Calculated properties

r2SCAN+rVV10 run on YThPaAs4 (#24) finished: net magnetic moment μ = 0.00 μB/atom
r²SCAN run on Co4Ga3Sn (#166) (remark: the magnetic order is undecided) finished: net magnetic moment μ = 0.00 μB/atom
r²SCAN run on Gd5Ru2O12 (#12) finished: net magnetic moment μ = 0.00 μB/atom
r2SCAN+rVV10 run on Y2AgInTe4 (#160) finished: net magnetic moment μ = 0.00 μB/atom
AM05 run on CrPdFe4 (#216) finished: net magnetic moment μ = 1.74 μB/atom
r²SCAN run on SrYScO4 (#189) finished: net magnetic moment μ = 0.00 μB/atom
r²SCAN run on Fe2MnGe (#63) finished: net magnetic moment μ = 2.08 μB/atom [measured: Fe2MnGe (hexagonal DO19, P63/mmc): saturation moment per atom = 1.212 μB (5 K, vibrating sample magnetometry)]
r²SCAN run on alpha-iron(III) oxide, (11-20)-oriented surface, film thickness 4.7 Å finished: net magnetic moment μ = 1.60 μB/atom